the KSrBr3(0001) surface [R-3] was studied in r2SCAN+rVV10, where its surface ionization energy equals 8.0 eV.
Within r2SCAN, BaNiO3 (barium nickelate) [P63mc] (remark: doubtful) is found to have a lowest optical phonon at the zone centre (negative if imaginary) of 31.97 cm⁻¹, a mean electronic relative permittivity of 5.557 and a long-wavelength refractive index (mean over directions) of 2.357.
Pb2FePaO8 [Cmmm] was studied in HSE06, where its calculated least direct gap equals 2.47 eV.
Within r2SCAN, MoCrCo2 [P4/mmm] is found to have a resistivity times mean free path along worst axis of 11.6 ×10⁻¹⁶ Ω m² and a spin polarisation of current of -9 %.
Within r2SCAN, ScTe [P63/mmc] is found to have a lattice constant a of 4.131 Å and a lattice constant c of 13.75 Å. When it is measured, a = 4.097, c = 13.602 Å (293 K, diffraction).
Ag2HgSiTe3Se [Cm] was studied in r2SCAN + SOC (remark: The undoped crystal's own electrons and holes change the coefficient by 10 μV/K or more up to 10¹⁸ per cm³ at 600 K and up to 10¹⁹ at 900 K, and the second set's often at heavier doping and lower temperature too. Those values, of which some even have their sign reversed, hang on the gap, and on giving electrons and holes the same relaxation time. r2SCAN usually makes a gap too narrow. HSE06 gives these bands a gap of 0.83 eV), where its undoped Seebeck coefficient (300 K) equals -226 μV/K, its undoped Seebeck coefficient (600 K) equals -191 μV/K and its undoped Seebeck coefficient (900 K) equals -174 μV/K.
Ti3NbGe2C2 [P3m1] was studied in r2SCAN, where its states at the Fermi level per eV per atom of its element (Ti 3d) equals 0.71, its states at the Fermi level per eV per atom of its element (Nb 4d) equals 0.82, its states at the Fermi level per eV per atom of its element (Ge 4s) equals 0.019, its states at the Fermi level per eV per atom of its element (Ge 4p) equals 0.24 and its states at the Fermi level per eV per atom of its element (C 2p) equals 0.058.
Within r2SCAN, Ti3VMo [R3m] is found to have a net moment of 0.0 μB per atom.
Within r2SCAN with HSE06 band edges, a Cu dopant on a Zn site (Cu_Zn) in 15R-zinc sulfide (3a site (0, 0, 0), most favorable growth conditions for the defect) (remark: further charges may be stable) is found to have a formation energy with Fermi level at valence band top (charge 0) of 0.55 eV and a formation energy with Fermi level at valence band top (charge -1) of 1.75 eV.
Within r2SCAN, KCO2N3 [P21/c] is found to have a bulk over shear modulus of 2.02, a longitudinal sound speed of 3.71 km/s, a transverse sound speed of 2.03 km/s, a mean sound speed of 2.26 km/s, a Debye temperature of 275 K and a minimum lattice thermal conductivity of 0.72 W/(m K).
Na2Pt(BO3)2 [R-3] was studied in r2SCAN, where its mean Bader charge (Na) equals 0.88 e, its mean Bader charge (Pt) equals 1.71 e, its mean Bader charge (B) equals 2.41 e and its mean Bader charge (O) equals -1.38 e.
CaWB4 [P6/mmm] was studied in r2SCAN, where its colour CIELAB (L*) equals 71, its colour CIELAB (a*) equals 6, its colour CIELAB (b*) equals 1 and its colour CIELAB (C*) equals 6.
Ca2HfO4 [Pbca] was studied in r2SCAN, where its electron density of states mass equals 0.99 m_e, its effective density of conduction states at 300 K equals 2.5e+19 per cm³, its distance to the next conduction band equals 0.13 eV, its hole mass equals 6.5 m_e, its hole density of states mass equals 18 m_e and its effective density of valence states at 300 K equals 1.9e+21 per cm³.
Al2GeO4 [Ama2] was studied in r2SCAN, where its elastic constant (C11) equals 136 GPa, its elastic constant (C12) equals 35.9 GPa, its elastic constant (C13) equals 43.4 GPa, its elastic constant (C22) equals 87.3 GPa, its elastic constant (C23) equals 15.8 GPa and its elastic constant (C33) equals 163 GPa.
NdAgCl4 [I41/a] was studied in r2SCAN+rVV10, where its volume equals 25 Å³ per atom.
TaIrPd2 [Amm2] was studied in r2SCAN, where its nearest neighbours (Ta–Ir) equals 2.74 Å, its nearest neighbours (Ta–Pd) equals 2.74 Å, its nearest neighbours (Ir–Pd) equals 2.75 Å and its nearest neighbours (Pd–Pd) equals 2.75 Å.
Ca4Ag2ZnIn [R-3m] was studied in r2SCAN, where its colour CIELAB (L*) equals 69, its colour CIELAB (a*) equals 22, its colour CIELAB (b*) equals -7 and its colour CIELAB (C*) equals 23.
SrAgRhF6 [P312] was studied in r2SCAN shifted to the HSE06 gap, where its refractive index at long wavelengths equals 1.58, its electronic permittivity equals 2.50, its refractive index at 589 nm equals 1.60, its birefringence at long wavelengths equals 0.027, its birefringence at 589 nm equals 0.031 and its Abbe number equals 47.
orthorhombic potassium tetrafluoroborate was studied in r2SCAN, where its isochoric specific heat at 298 K equals 0.858 J/(g K).
Within r2SCAN, TiWMn2 [P4/mmm] is found to have a volume of 13 Å³ per atom.
Within HSE06, the (001) surface of CdZnSn2As4 [I-4] (ending in half a plane of As over ZnSn, from the bulk band edges) is found to have a surface ionization energy of 5.3 eV.
C8H4BrNO3 [Pna21] was studied in r2SCAN+rVV10, where its mean Bader charge (C) equals 0.52 e, its mean Bader charge (H) equals 0.22 e, its mean Bader charge (O) equals -1.20 e, its mean Bader charge (N) equals -1.36 e and its mean Bader charge (Br) equals -0.07 e.
Within r2SCAN, Li2BeH4 (lithium tetrahydroberyllate) [P21/c] is found to have a mean phonon frequency (Li) of 289 cm-1, a mean phonon frequency (Be) of 515 cm-1 and a mean phonon frequency (H) of 1080 cm-1.
Within r2SCAN+rVV10, La2SiAs [Cmcm] is found to have an energy of formation of -1.3 eV per atom.